r2SCAN gives CoNiB (Ima2, no. 46) a length of lattice vector a of 4.177 Å, a b-axis lattice constant of 4.967 Å and a c of 4.964 Å.
r2SCAN predicts that Cu9O10 (P2/m, no. 10) has a calculated density of 5.54 g/cc, an E_coh of 4.05 eV atom⁻¹ and a D(EF) of 0.16 per eV per atom.
r²SCAN+rVV10 predicts that Mn5Be2CN (Pmm2, no. 25) has a calculated VBM–CBM gap of 0.0 eV.
r2SCAN gives Ra2TaMoO6 (Fm-3m, no. 225) a calculated density of 9.60 g/cc, an energy above the convex hull of competing phases of 1 meV per atom and an E_coh of 6.24 eV atom⁻¹.
PBE predicts that RhPt2 (Pnma) has a formation energy of 0.0 eV atom⁻¹.
r²SCAN+rVV10 gives RbNi4O8 (C2/m, no. 12) (remark: the magnetic order is undecided) a largest atom-resolved magnetic moment of 0.76 μB, a saturation magnetization of 0.06 T, an absolute value of the spin polarization at EF of 2 % and a magnetic energy difference ΔE = E_other − EFM (lowest-energy other order) of 3 meV per magnetic atom.
PBEsol gives BaGaAu4 (P6/mmm) a calculated VBM–CBM gap of 0.0 eV.
PBE+D3(BJ) predicts that a sheet of Bi2SeTe2 (two layers, parallel, Te over Se) has a bilayer E_bind per unit area of 0.436 J/m².
r2SCAN predicts that Li5Tl2 (R-3m, no. 166) has an average volume per atom of 19 Å³/atom. As measured, it has a volume of 18.71 Å³/atom (diffraction).
PBEsol gives Si3Ge2Sn (P3m1, no. 156) (+1% (0001) biaxial strain) (remark: doubtful: the gap is so narrow that the bands may be crossed or inverted) a calculated lowest direct bandgap of 0.074 eV.
r2SCAN predicts that YB6 (yttrium hexaboride) (Pm-3m, no. 221) (at the lattice parameters of LaB6) has a mean nearest-neighbour (NN) spacing of 1.856 Å and a ⟨dNN⟩ (Y site, 24-fold coordination) of 3.051 Å.
r2SCAN gives NbSe2 (niobium(IV) selenide) (C2/m, no. 12) a solar-weighted absorptance of a planar surface of 58 %, a daylight transmittance at a film thickness of 200 nm of 0.0 %, a reflectance at 633 nm of 47 %, a plasmonic quality factor −ε1/ε2 at 633 nm of 0.28 and a difference in reflectivity between polarization directions at a wavelength of 633 nm of 44 points.